Values from experiment

YbC3O5N9H2 (Fmm2, 80 atoms per cell, 296 K, diffraction) | measured | unit cell volume 1040 Å³
CrBe2 (MgZn2 type (C14), P63/mmc, 12 atoms per cell) | measured | unit cell volume 110 Å³
MnH6C6S2N2O6F6 (P-1, 29 atoms per cell, 110 K, diffraction) | measured | unit cell volume 372 Å³
YCo2Si2 (I4/mmm, Z = 2, powder, X-ray diffraction) | measured | unit cell volume 147 Å³
MgCr2O4 (picrochromite, Fd-3m, 56 atoms per cell) | measured | unit cell volume 580 Å³
Ce5Sb3 (D8_8, P63/mcm, 16 atoms per cell) | measured | unit cell volume 488 Å³
YbB12 (Fm-3m, Z = 4, 120 K, diffraction) | measured | unit cell volume 415 Å³
SnSb (R-3m, hexagonal axes, Z = 3, diffraction) | measured | unit cell volume 172 Å³
CdI2 (P3m1, Z = 12, diffraction) | measured | unit cell volume 1280 Å³
YZn (Pm-3m, 2 atoms per cell) | measured | unit cell volume 46 Å³
RbLaO2 (R-3m, hexagonal axes, 12 atoms per cell, diffraction) | measured | unit cell volume 238 Å³
Nb4Co4Si7 (Co4Zr4Ge7 type, I4/mmm, 60 atoms per cell) | measured | unit cell volume 785 Å³
Cu8SiSe6 (Pmn21, Z = 2, diffraction) | measured | unit cell volume 538 Å³
C4H2ClN (C2/c, Z = 8, 120 K, diffraction) | measured | unit cell volume 784 Å³
LaTiO3 (orthorhombic perovskite, GdFeO3-type, Pnma, Z = 4, 293 K, Pbnm setting, high-resolution neutron powder diffraction) | measured | unit cell volume 250 Å³
Al2Fe3Si4 (Cmcm, 36 atoms per cell, 293 K, diffraction) | measured | unit cell volume 461 Å³